MnNPd$_{3}$ in #221 by r2SCAN => crystallographic density D$_{x}$ 9.20 g/cc, formation energy ΔE$_{cp}$ relative to the most competing phases 317 meV atom⁻¹, atomization energy per atom 4.04 eV atom⁻¹, total DOS at the Fermi energy 0.53 per eV per atom
MgPdSn in #62, (100) face by RPBE => CO adsorption energy (RPBE) -0.41 eV
GeLaSi in #194 by PET-OMAD-S (machine-learned potential) (remark: without LO-TO splitting) => top zone-centre optical mode 308 cm-1
B2 RhY by PET-OMAD-S (machine-learned potential) (remark: without LO-TO splitting) => top zone-centre optical mode 148 cm-1
D022 titanium trialuminide in #139 by EAM (force field) (remark: doubtful: it relaxed to a cell whose proportions differ from the given one's by over 8%) => lowest Γ-point phonon frequency excluding acoustic modes (imaginary reported as negative) 224.3 cm-1
RbFeS2 in C2/c by r²SCAN+rVV10 => electron effective mass for density of states calculations 5.27 mₑ, minimum directional electron effective mass 2.11 mₑ, largest principal value of the conduction-band effective mass tensor 21.09 mₑ, splitting between the lowest and next conduction bands at the conduction band minimum 0.14 eV, hole DOS mass 2.09 mₑ, effective hole mass m$_{h}$* along the direction of smallest mass 0.75 mₑ
Cl$_{11}$Cs$_{7}$Cu$_{2}$ in #2 by r²SCAN+rVV10 (remark: the magnetic order is undecided) => maximum magnetic moment on an individual atom 0.57 μB, magnetization 0.04 T, lowest energy among non-FM spin configurations, referenced to FM 0.0 meV per magnetic atom
4H-zinc(II) sulfide in #186, started as P63mc by PBEsol => lowest Γ-point phonon frequency excluding acoustic modes (imaginary reported as negative) 56.81 cm-1
cobalt sulfoantimonide in #198 by PBEsol (remark: without LO-TO splitting) => top zone-centre optical mode 350 cm-1
LaB6 in Pm-3m, -0.8% biaxial strain in the (001) plane by PBEsol => V/N 9.9 Å^3/atom; vs experimental value: unstrained LaB6 (Pm-3m): volume = 10.26 Å³/atom (diffraction)
GdLuMn2I in P63mc by r²SCAN+rVV10 => E$_{form}$ -0.43 eV atom⁻¹
Ag$_{2}$AsCuS$_{4}$ in #31 by r2SCAN => E$_{form}$ -0.18 eV atom⁻¹
GaGeNi$_{3}$Zn in #187 by PBEsol => smallest principal value of the phonon-limited resistivity tensor at room temperature 3.07 micro-ohm cm, resistivity anisotropy ρ$_{max}$/ρ$_{min}$ 9.44, ρ(300 K) for 8 nm × 8 nm wire 6.3 micro-ohm cm
Mo$_{3}$Nb$_{2}$ in #166 by PBEsol => lowest Γ-point phonon frequency excluding acoustic modes (imaginary reported as negative) 199.3 cm-1, e-ph resistivity at room temperature (I ∥ ab) 5.075 micro-ohm cm, phonon-induced electrical resistivity in the c direction at room temperature 5.383 micro-ohm cm, e-ph coupling constant 0.288, electron MFP at room temperature 15.58 nm; vs experimental value: Nb0.4Mo0.6 (alloy, bcc, Im-3m): electron–phonon coupling constant = 0.31 (by McMillan's formula)
Mn$_{2}$O$_{4}$V in #74 by r2SCAN => computed minimum direct energy gap 0.39 eV
sodium nickel dioxide in #59 by r²SCAN+rVV10 => V/N 9.7 Å^3/atom; vs experimental value: NaNiO2 (C2/m): volume = 9.98 Å³/atom (diffraction)
H$_{3}$LaRh in #221 by r2SCAN => electron-phonon resistivity at 300 K 18.1 micro-ohm cm
Cl$_{6}$In$_{3}$Sc in #14 by r²SCAN+rVV10 => magnetization M 0.00 μB per atom
Fe$_{2}$NiO$_{6}$Ti in #7 by r²SCAN+U => computed VBM–CBM gap 2.27 eV
AgAl$_{5}$S$_{8}$ in #216 by r2SCAN (remark: without LO-TO splitting) => top zone-centre optical mode 473 cm-1
CaNi2GaO6 in C2 by r²SCAN+rVV10 (remark: the magnetic order is undecided) => magnetization M 0.10 μB per atom
LaNiSb in #194 by PBEsol, at 300 K with vibrations => atomic volume at room temperature with phonon contributions (PBEsol) 23.17 Å^3/atom
AgLiSnTe$_{2}$ in #129 by HSEsol => V/N 25.5 Å^3/atom
sodium carbodiimide in #12, temperature: 300 by Boltzmann equation in PET-MAD (on a structure that the potential relaxed and DFT didn't) => average lattice thermal conductivity at room temperature from the Boltzmann transport equation with a machine-learned potential 4.90 W m-1 K-1, largest principal value of the lattice thermal conductivity tensor at room temperature (machine learning interatomic potential, phonon BTE) 5.90 W m-1 K-1, κ$_{L}$ along the lowest-κ direction at room temperature (MLIP, BTE) 3.90 W m-1 K-1, ratio of maximum to minimum directional lattice thermal conductivity at room temperature from the Boltzmann transport equation with a machine learning interatomic potential 1.53, MLIP-BTE average κ$_{lat}$ at room temperature with no isotope scattering 4.90 W m-1 K-1, mean relative phonon linewidth at room temperature (BTE, machine-learning potential) 3.4 %